Computed values

Within optB88-vdW, the Rh₂Ir(001) surface in I4₁/amd (22.8 Å slab) is found to have a vacuum work function of 5.24 eV.
Ga₄Cu₂Y₃ in C2/m was studied in r2SCAN meta-GGA, where its color coordinate L* equals 75, its a* coordinate in CIELAB color space equals 5, its b* coordinate in CIELAB colour space equals 9 and its colour coordinate C* (CIELAB) equals 10.
Within r2SCAN meta-GGA, hexagonal Mn₃Ge is found to have a mass density of 7.22 g/cc, a formation energy ΔE_cp relative to the most competing phases of 36 meV/atom, a cohesive energy of the solid of 3.51 eV per atom and a density of states at the Fermi energy of 0.59 per eV per atom.
SnAs4S7 in P21/m was studied in HSE06 hybrid DFT, where its calculated E_g^dir equals 0.76 eV, its calculated band gap with SOC equals 0.49 eV and its calculated smallest same-k valence-to-conduction gap with SOC equals 0.75 eV.
Interstitial Mg in cubic Sc2O3 in Ia-3 was studied in DD-RSH-CAM (remark: further charges may be stable), where its (2+/1+) level relative to the valence band maximum equals 5.79 eV, its (2+/1+) level's depth below the conduction band minimum equals 1.50 eV, its (1+/0) level relative to the valence band maximum equals 6.16 eV and its (1+/0) level's depth below the conduction band minimum equals 1.13 eV.
Within DFT-LDA, S8O in Pca21 (at 8 GPa) is found to have a calculated smallest valence-to-conduction band gap at the same k-point of 1.690 eV.
CdCs₂Br₄ in P2₁/c was studied in r2SCAN+rVV10, where its Cd-site V_zz equals -2.36 ×10²¹ V/m² and its Cd quadrupolar asymmetry parameter η_Q equals 0.16.
Ag₂NaCs₃F₉ in P-3m1 was studied in r2SCAN meta-GGA, where its ΔH_f equals -2.26 eV per atom.
Within r2SCAN+rVV10, the GaAs(111)B/MgAl₂Se₄(0001) interface is found to have an ideal work of separation of 0.308 J/m^2, a shortest interfacial contact distance of 2.59 angstrom and a dipole-induced potential shift at the interface of 1.13 eV.
Within r2SCAN+SOC, Si5C in Cm is found to have a calculated bandgap energy of 0.00 eV.
Within r2SCAN with HSE06 band edges, the CdTe(110)–Rh interface (remark: this method failed a lab check: a barrier's change between two contacts on one III–V crystal; this method failed a lab check: a barrier's change between two nitrides or other such compounds on Si or Ge) is found to have a φ_Bn of 0.03 eV and a φ_Bp of 1.22 eV.
Within r2SCAN meta-GGA, Hf₄CN₃ in R-3m is found to have a Hf phonon band center of 143 cm^-1, a C phonon band center of 612 cm^-1 and a N phonon band center of 482 cm^-1.
Within r2SCAN meta-GGA, HgLaRb₂F₈ in P-1 is found to have a net spin moment of 0.08 Bohr magnetons per atom.
the Pt₂Si(112)/GdScO₃(100) interface was studied in r2SCAN+rVV10 (remark: this method failed a lab check: work of separation), where its ideal work of separation equals 1.66 J/m^2.
Pd2HfGa in Fm-3m was studied in BLYP, where its a-axis lattice constant equals 6.537 angstrom.
Within HSE06 hybrid DFT, W₂VNb in Fm-3m is found to have a cell volume per atom of 15.5 A^3/atom.
Li3Pb in Fm-3m was studied in r2SCAN meta-GGA, where its cell volume per atom equals 18.5 A^3/atom. Experiment gives Li3Pb (Fm-3m) a volume of 18.69 Å³/atom (diffraction).
Within r2SCAN meta-GGA, Ga₆RuSr₂ in P-3m1 is found to have a Sr-site V_zz of 2.58 ×10²¹ V/m², a Sr quadrupolar asymmetry parameter η_Q of 0.00, a magnitude of the Sr quadrupole coupling constant of 19.0 MHz, a highest-frequency Sr NQR line of 3.17 MHz, a Ru-site V_zz of -0.62 ×10²¹ V/m² and a Ru quadrupolar asymmetry parameter η_Q of 0.00.
ScBi₃Se₆ in P2₁/m was studied in r2SCAN + SOC (remark: The undoped crystal's own electrons and holes change the coefficient by 10 μV/K or more up to 10¹⁹ per cm³ at 600 K and up to 10²⁰ at 900 K, and the second set's often at heavier doping and lower temperature too. Those values, of which some even have their sign reversed, hang on the gap, and on giving electrons and holes the same relaxation time. r2SCAN usually makes a gap too narrow. HSE06 gives these bands a gap of 0.56 eV), where its intrinsic carrier concentration at 300 K equals 1.7e+16 per cm³, its intrinsic carrier concentration at 600 K equals 2.1e+18 per cm³ and its intrinsic carrier concentration at 900 K equals 1.4e+19 per cm³.
Within r2SCAN meta-GGA, AlCo₆Sc₁₂ in Im-3 (remark: metallic, and in good metals electrons carry most of the heat) is found to have a bulk-to-shear modulus ratio of 1.82, a speed of sound (longitudinal) of 5.53 km s⁻¹, a speed of sound (transverse waves) of 3.11 km s⁻¹, an average acoustic velocity of 3.46 km s⁻¹, a θ_D of 387 K and a κ_ph,min of 0.92 W/(m K).
Within r2SCAN with HSE06 band edges, a Mo-for-As substitution in SbO₅As in P2₁2₁2₁ (growth conditions most conducive to defect formation) (remark: further charges may be stable) is found to have a formation energy at the VBM for charge state +1 of -2.24 eV.
Within r2SCAN meta-GGA, HfSc₂YP₄ in P2/m is found to have an average QTAIM charge of Y of 1.79 e, an average QTAIM charge of Sc of 1.69 e, an average QTAIM charge of Hf of 1.92 e and an average QTAIM charge of P of -1.77 e.
Within r2SCAN+rVV10, ZrY₃Sb₅ in P6₃/mcm is found to have a ⟨ε_2^inter⟩ (800–2500 nm) of 22.
SnAg₂CaS₄ in I-42m was studied in r2SCAN+rVV10 and r2SCAN, where its α_e equals 0.597, its e⁻ polaron binding energy equals 21 meV, its polaron-renormalized electron effective mass equals 0.29 m_e, its Fröhlich electron-phonon coupling parameter for holes equals 1.08, its hole polaron stabilization energy equals 38 meV and its polaron effective mass m_p* (holes) equals 0.98 m_e.
the ordered Ga₀.₅Al₀.₅Sb(110) surface in I-42d (17.4 Å slab) was studied in HISS+SOC, where its E_vac − E_CBM equals 3.90 eV.
An As-for-O substitution in bixbyite Y₂O₃ (growth conditions most conducive to defect formation) was studied in r2SCAN with HSE06 band edges (remark: further charges may be stable), where its formation energy at the VBM for charge state +3 equals -3.60 eV, its formation energy at the VBM for charge state +2 equals -1.41 eV, its formation energy at the VBM for charge state +1 equals 0.45 eV, its formation energy at the VBM for charge state 0 equals 3.87 eV and its formation energy at the VBM for charge state -1 equals 7.26 eV.
Within r2SCAN+rVV10, Hg₃GeTe₂F₆ in P-3m1 is found to have a F-site V_zz of 13.1 ×10²¹ V/m² and a F quadrupolar asymmetry parameter η_Q of 0.11.
IrCa₃O₆ in P2₁/c (calculated at 300 K) was studied in r2SCAN meta-GGA, where its lattice component of thermal conductivity (κ_l) equals 3.1 W/(m K), its k_L (no isotope scattering) equals 3.1 W/(m K), its lattice thermal conductivity at a grain size of 100 nm equals 2.4 W/(m K), its lattice thermal diffusivity equals 1.2 mm²/s, its heat capacity at constant volume (C_v) equals 2.57 MJ/(m³ K) and its anharmonic phonon line width in % of frequency (heat-capacity-weighted average) equals 3.3.
YMgTe2 in Amm2 was studied in HSE06 hybrid DFT, where its largest sphere-integrated Y moment magnitude equals 0.17 μB.
Hg₃MgS₂Te₂ in R3m (+2% isotropic strain within the (0001) plane) was studied in optB88-vdW, where its cell volume per atom equals 31.6 A^3/atom.
monolayer MoSi₂N₄ in contact with NiSi₂(110) was studied in r2SCAN+rVV10 with HSE06 band edges (remark: this method failed a lab check: a barrier's change between two contacts, against spectra), where its φ_Bn equals 0.931 eV and its φ_Bp equals 1.446 eV.
Within HSE06 hybrid DFT, CoCdLa₂O₆ in R-3 is found to have a largest sphere-integrated Co moment magnitude of 1.05 μB.